PBEsol gives PbCo<sub>4</sub>Sc<sub>5</sub> (space group P4/mmm) a bulk modulus B of 95 GPa. r2SCAN+rVV10 gives Au<sub>2</sub>SrBa<sub>3</sub> (space group C2/m) a bulk modulus B of 14 GPa. r2SCAN predicts that MgAg3Al2 (space group P63/mmc) has a bulk modulus B of 82 GPa. MACE-MPA-0 (machine-learned potential) gives SrCO3 (space group P21/m) a bulk modulus B of 60 GPa. As measured, SrCO3 (Pnma) has a bulk modulus of 64 GPa (Brillouin scattering). r2SCAN gives SnRb<sub>3</sub>Br<sub>6</sub> (space group R-3) a bulk modulus B of 8 GPa. PET-OMat-S (machine-learned potential) gives AgRu<sub>3</sub>Ti<sub>4</sub> (space group Pmmm) a bulk modulus B of 177 GPa. BEEF-vdW predicts that Zn<sub>4</sub>SSe<sub>2</sub>Te (space group I-42m) has a bulk modulus B of 53 GPa. r2SCAN predicts that Ni<sub>4</sub>Mg<sub>8</sub>B (space group Fd-3m) has a bulk modulus B of 74 GPa.